Simulation summary

orthorhombic Y2Ni2Cu in Immm, orthorhombic
functional: PET-OMat-S (machine-learned potential)
E_form: -0.40 eV atom⁻¹

rhombohedral BiIn4SnSe8 in R3m, rhombohedral
functional: r2SCAN+rVV10
imaginary part of the dielectric constant due to interband transitions at 0.5 eV: 1.9
imaginary part of the dielectric constant due to interband transitions at 0.75 eV: 4.8
imaginary part of the dielectric constant due to interband transitions at 1 eV: 2.8
imaginary part of the dielectric constant due to interband transitions at 1.25 eV: 5.2
imaginary part of the dielectric constant due to interband transitions at 1.5 eV: 4.5
imaginary part of the dielectric constant due to interband transitions at 2 eV: 2.7

monoclinic LiCa2ReN4 in P2_1/m, monoclinic
functional: DFT (r2SCAN)
calculated minimum vertical gap between the valence and conduction bands: 2.11 eV
calculated band gap with SOC: 2.06 eV

orthorhombic KMnO4 in Pnna, orthorhombic
functional: DFT (r2SCAN)
atomic volume: 16.8 Å^3/atom
lab value: KMnO4 (Pnma): volume 16.20 Å³/atom (diffraction)

hexagonal Ca3ZnAl3Ga2 in P-62m, hexagonal
functional: DFT (r2SCAN)
E_form: -0.41 eV atom⁻¹

Mg2Ag7 in Cmcm
functional: DFT (r2SCAN)
imaginary part of the dielectric constant due to interband transitions at 3 eV: 2.0
imaginary part of the dielectric constant due to interband transitions at 5 eV: 3.2

monoclinic Y6C2Se2S in C2/m, monoclinic
functional: DFT (r2SCAN)
elastic constant C44: 59.1 GPa
elastic constant C55: 66.7 GPa
elastic constant C66: 65.2 GPa
elastic constant C15: -13.4 GPa
elastic constant C25: 16.4 GPa
elastic constant C35: 5.6 GPa

monoclinic CsCrUO6 in P2_1/c, monoclinic
functional: r2SCAN+U
antiferromagnetic-to-paramagnetic transition temperature: 8.3 K
magnetic ordering temperature in the mean-field approximation: 55 K
paramagnetic Curie temperature θ_p: 41 K
magnon band width: 53 meV
fastest spin-wave speed: 3.2 km s⁻¹

rock-salt MnO in Fm-3m, cubic, temperature: 300
functional: hybrid DFT (HSE06)
fraction of the scattering of heat-carrying phonons arising from four-phonon (4ph) processes in an HSE06 Boltzmann transport calculation at 300 K: 20.0 %
phonon mean-free-path at a normalised accumulated thermal conductivity of 0.5 at 300 K (Peierls–Boltzmann equation, HSE06): 52.4 nm

Ge8Te9S83 glass
functional: r2SCAN+rVV10
remark: a learned potential made the glass
mass density ρ_m: 2.64 g cm⁻³

monoclinic Rb2LaThS4 in P2/m, monoclinic
functional: r2SCAN+rVV10
imaginary part of the dielectric constant due to interband transitions at 0.5 eV: 0.45
imaginary part of the dielectric constant due to interband transitions at 0.75 eV: 0.96
imaginary part of the dielectric constant due to interband transitions at 1 eV: 3.1
imaginary part of the dielectric constant due to interband transitions at 1.25 eV: 1.8
imaginary part of the dielectric constant due to interband transitions at 1.5 eV: 1.1
imaginary part of the dielectric constant due to interband transitions at 2 eV: 2.0

orthorhombic ordered YIn0.5Ga1.5 in Fmmm, orthorhombic
functional: DFT (r2SCAN)
E_form: -0.66 eV atom⁻¹

TaN(10-11) (P-62m)/CuBSe2(101) (I-42d)
functional: r2SCAN+rVV10
remark: this method failed a lab check: work of separation
work of interfacial separation: 2.13 J/m^2

tetragonal Lu2Ta5V3Fe20 in I-4m2, tetragonal, u: 6.6, double counting: fixed, bands: pbesol, kelvin: 600
functional: PBEsol+DMFT at 600 K with U = 6.6 eV and a fixed double counting
DMFT magnetic-ion character of the band-edge states (lesser of the two edge values, 0 if there is no gap or a broad band defines it): 0.00 %

tetragonal MoFe2Pt3 in P4/mmm, tetragonal, (110) facet, 3.8 Å thick film
functional: DFT (PBEsol)
E_surf: 2.55 J/m^2

hexagonal VAu3 in P6_3/mmc, hexagonal, (0001) facet, 6.9 Å thick film
functional: MS-PBEl
remark: not the ground state
E_vac − E_F: 4.64 eV

monoclinic C18H14N2O in C2/c, monoclinic
functional: r2SCAN+rVV10
EFG V_zz (O): 14.0 ×10²¹ V/m²
EFG asymmetry parameter η at the O site: 0.17
abs(C_Q) for O: 8.66 MHz
highest nuclear quadrupole resonance frequency of oxygen: 2.58 MHz
EFG V_zz (N): -8.58 ×10²¹ V/m²
EFG asymmetry parameter η at the N site: 0.11

monoclinic Ca2YMgS4 in P2/m, monoclinic
functional: DFT (r2SCAN)
modulus of rigidity: 48.0 GPa
Young's modulus: 118 GPa
Poisson ratio: 0.23
crystallographic density D_x: 3.16 g cm⁻³
bulk modulus: 73.8 GPa
A^U: 0.36

orthorhombic CsPbBr3 in Cmcm, orthorhombic
functional: B3LYP
calculated E_g: 4.18 eV

KIn3Cr2O8(OH)6 in R-3m
functional: DFT (r2SCAN)
remark: without LO-TO splitting
top zone-centre optical mode: 3608 cm^-1

monoclinic HgZnSi2As4 in Pc, monoclinic, gap: own, wavelength: 1064, thickness: 500
functional: r2SCAN with independent particles and HSEsol's gap, where absorption reaches 1 per μm
absorption onset (α = 1 μm⁻¹): 1.74 eV

orthorhombic La12Ni5In in Immm, orthorhombic
functional: DFT (r2SCAN)
lanthanum 5d density of states at the Fermi energy per eV per lanthanum atom: 0.90
lanthanum 4f density of states at the Fermi energy per eV per lanthanum atom: 0.095
nickel 3d density of states at the Fermi energy per eV per nickel atom: 0.23
indium 5s density of states at the Fermi energy per eV per indium atom: 0.050
indium 5p density of states at the Fermi energy per eV per indium atom: 0.46

tetragonal ThCu4Al8 in I4/mmm, tetragonal
functional: DFT (r2SCAN)
L*: 85
color coordinate a*: 0.00
colour coordinate b*: 0.00
C*_ab: 1

trigonal Zr3GeSn2 in P3m1, trigonal
functional: DFT (PBEsol)
remark: without LO-TO splitting
top zone-centre optical mode: 237 cm^-1